Calculated properties

* RuPtO₄ (#65): PBE lattice constant a 6.445 Å, lattice constant b 6.450 Å, lattice constant c 3.168 Å, density 9.084 g/cm³, mean distance to the nearest neighbour 1.977 Å, shortest distance between two atoms 1.953 Å
* rock-salt PbSe (#225): PBEsol lattice constant a 6.101 Å, density 8.371 g/cm³, mean distance to the nearest neighbour 3.050 Å, mean distance from Se to its 6 nearest neighbours 3.050 Å [lab value: a = 6.125 Å (cubic), density 8.15 g/cm³ (cubic)]
* anatase TiO₂ (#141), at 3 GPa: PBEsol lattice constant a 3.765 Å, lattice constant c 9.451 Å, density 3.960 g/cm³, mean distance to the nearest neighbour 1.922 Å, shortest distance from O to its first shell of neighbours 1.922 Å, longest distance from O to its first shell of neighbours 1.975 Å [lab value: TiO2 (anatase, I41/amd) at ambient pressure: a = 3.782, c = 9.502 Å, density 3.9 g/cm³ (specific gravity)]
* ordered Sn₀.₄Si₀.₆ (#12), Sb-on-Sn substitution (next to 1 Si and 3 Sn), 1 in 12: PBEsol lattice constant a 7.160 Å, lattice constant b 4.133 Å, lattice constant c 17.27 Å, mean distance from the doped site to its 4 nearest neighbours 2.717 Å, change in volume per atom 0.112 %
* hexagonal graphite (C), +0.5% biaxial strain in the (0001) plane: rev-vdW-DF2 lattice constant a 2.481 Å, lattice constant c 6.626 Å, density 2.259 g/cm³, mean distance to the nearest neighbour 1.432 Å, shortest distance from C to its first shell of neighbours 1.432 Å, longest distance from C to its first shell of neighbours 1.432 Å [lab value: unstrained C (graphite, P63/mmc): a = 2.461, c = 6.708 Å; unstrained C (hexagonal diamond (lonsdaleite, 2H), P63/mmc): density 3.52 g/cm³ (theoretical density from lattice constants)]
* Cd₂ZnTe₃ (#119), vanadium-on-Zn substitution, 1 in 5: PBEsol lattice constant a 4.508 Å, lattice constant c 19.03 Å, mean distance from the doped site to its 4 nearest neighbours 2.685 Å, change in volume per atom 0.456 %
* LaIrSi₃ (#107), Ba-on-La substitution, 1 in 5: r²SCAN lattice constant a 4.303 Å, lattice constant c 9.929 Å, mean distance from the doped site to its 17 nearest neighbours 3.316 Å, change in volume per atom 1.347 %
* CaCuP (P63/mmc): r²SCAN lattice constant a 4.011 Å, lattice constant c 7.892 Å, density 4.066 g/cm³, mean distance to the nearest neighbour 2.558 Å [lab value: a = 4.055 Å (X-ray diffraction)]
* TiVC₂ (#123): PBEsol lattice constant a 2.978 Å, lattice constant c 4.187 Å, density 5.494 g/cm³, mean distance to the nearest neighbour 2.093 Å
* zinc-blende BP (#216), +2% uniaxial strain along [111]: PBEsol lattice constant a 4.546 Å, density 2.956 g/cm³, mean distance to the nearest neighbour 1.962 Å, shortest distance from P to its first shell of neighbours 1.962 Å, longest distance from P to its first shell of neighbours 1.987 Å, mean transverse strain -0.176 % [lab value: unstrained BP (F-43m): a = 4.538 Å; unstrained BP (sphalerite, F-43m): density 2.9 g/cm³ (low-temperature form)]